Simulation summary

crystal, symmetry, case, lab value, theory, remark, result
hexagonal CaPt3Al2, No. 191, "neutral Ca_i, 36-atom supercell, elemental reference states", -, DFT (PBEsol), -, ΔEf -0.28 eV
orthorhombic Ag3PS4, No. 31, +1.5% equibiaxial strain in (001), -, HISS, -, softest optical mode frequency at q = 0 (negative if unstable) 29.86 cm^-1
orthorhombic YPd4As2, No. 65, -, -, r2SCAN meta-GGA, -, unscreened free-carrier plasma energy ħω_p 4.54 eV; smallest eigenvalue of the unscreened plasma frequency tensor 4.44 eV; ħω of the lowest plasmon 13.60 eV; localized surface plasmon resonance quality factor −ε1/ε2 at 633 nm 0.08; solar absorptivity of the opaque material 42 %; VLT (10 nm film) 29 %
hexagonal CaIrO3, No. 182, pressure: 6 GPa, -, r2SCAN meta-GGA, -, unit-cell edge length a 5.366 angstrom; c lattice constant 5.160 angstrom; calculated density 7.234 g/cm³; mean NN distance 2.073 angstrom; shortest bond length from Ir to its first coordination sphere 2.012 angstrom; maximum first-shell bond length around iridium 2.012 angstrom
hexagonal Zr6IrGa2, No. 189, -, -, r2SCAN meta-GGA, -, real dielectric function ε1(633 nm) 2.0; absorptive part ε2 of the complex permittivity for 633 nm light 20
Fr5Pt3N3, P-62m, -, -, HSE06 hybrid DFT, -, calculated energy band gap 0.00 eV
Bi (01-12) on Ta2Se3 (10-1), -, -, -, r2SCAN+rVV10, -, work of separation per unit area 0.467 J m⁻²; shortest nearest-neighbour distance across the interface 3.24 angstrom; work function difference (film minus the substrate) -0.572 eV
orthorhombic SiTe, No. 62, -, -, r2SCAN+D4, -, exfoliation energy per unit area 23.2 meV/Å^2; isolated-layer ionization energy IE (work function if metallic) 3.704 eV; net sheet magnetisation of a free-standing layer 0 μB per nm²; calculated minimum vertical gap of the isolated monolayer minus its band gap 0.05 eV; calculated bulk-to-monolayer band-gap widening 0.34 eV
SrCu2GeSe4, Ama2, (011) surface, -, r2SCAN meta-GGA, may be polar, γ_surf 0.47 J m⁻²
Ca2AuBi, Fm-3m, -0.75% biaxial strain in the (001) plane, -, DFT (PBEsol), -, softest optical mode frequency at q = 0 (negative if unstable) 35.33 cm^-1
Ir2Pd2SbAs, P4mm, -, -, vdW-DF-cx, doubtful: it includes the strain energy of another functional's geometry, E_f -0.10 eV/atom
orthorhombic BiTaO4, No. 52, "v_Bi, at the defect's most favorable μ limit", -, r2SCAN with HSE06 band edges, -, E_form at the VBM (q = +3) 2.29 eV; E_form at the VBM (q = +2) 2.70 eV; E_form at the VBM (q = +1) 3.62 eV; E_form at the VBM (q = 0) 4.94 eV; E_form at the VBM (q = -1) 6.50 eV; E_form at the VBM (q = -3) 8.34 eV
monoclinic MnP4O12, No. 4, -, -, r2SCAN+U and HSE06, -, stiffness coefficient c44 22.1 GPa; stiffness coefficient c55 27.6 GPa; stiffness coefficient c66 35.8 GPa; stiffness coefficient c15 15.0 GPa; stiffness coefficient c25 -2.7 GPa; stiffness coefficient c35 11.3 GPa
(111)-oriented cubic Ba3AlO surface, No. 221, "top layer half a layer of O, then Ba3Al", -, r2SCAN+rVV10, -, γ_surf 0.72 J m⁻²
TiAl2, I41/amd, at 10 GPa, "TiAl2 (I41/amd) at ambient pressure: a = 3.971, c = 24.313 Å (powder, X-ray diffraction), density = 3.512 g/cm³ (X-ray density)", r2SCAN meta-GGA, -, unit-cell edge length a 3.852 angstrom; c lattice constant 23.59 angstrom; calculated density 3.866 g/cm³; mean NN distance 2.666 angstrom; shortest bond length from Ti to its first coordination sphere 2.666 angstrom; maximum first-shell bond length around titanium 2.929 angstrom
tetragonal K2AgVCl6, No. 87, -, -, r2SCAN+U+rVV10, -, energy above the convex hull 4 meV/atom; calculated density 3.04 g/cm³
orthorhombic LaAuZn2Si, No. 44, -1.2% axial strain in the [100] direction, -, PET-MAD-S 1.6 (machine-learned potential), -, average volume per atom 19.0 Å3/atom
monoclinic BaF4, No. 11, -, -, r2SCAN meta-GGA, -, mean energy of the longitudinal polar phonons 38 meV
tetragonal Rb3TiCl4F2, No. 139, -, -, r2SCAN+U+rVV10, -, F 2p orbital occupancy per atom 5.6; VBM-referenced center of mass of the occupied F 2p partial DOS -4.81 eV
orthorhombic ordered Cs0.25K0.75Br, No. 65, -, -, HSE06 hybrid DFT, -, calculated energy band gap 5.51 eV
orthorhombic Mg2ZnO3, No. 71, pressure: 8 GPa, -, r2SCAN meta-GGA, -, "lattice thermal conductivity at 300 K, averaged over x, y and z 27.95 W/mK; directionally averaged lattice thermal conductivity at 300 K without isotope scattering 28.96 W/mK"
Au (100) on SrZn2P2 (0001), -, -, -, r2SCAN+rVV10, -, shortest nearest-neighbour distance across the interface 2.53 angstrom; interfacial dipole energy 0.84 eV
tetragonal RbMnSb, No. 129, -, -, PBEsol+DMFT, -, largest persistent d-electron local moment in the paramagnet 4.681 μ_B; instantaneous d-shell moment (maximum over sites) 4.716 μ_B
tetragonal RbEuMo2O8, No. 126, -, -, r2SCAN meta-GGA, -, electron effective mass 5.20 m₀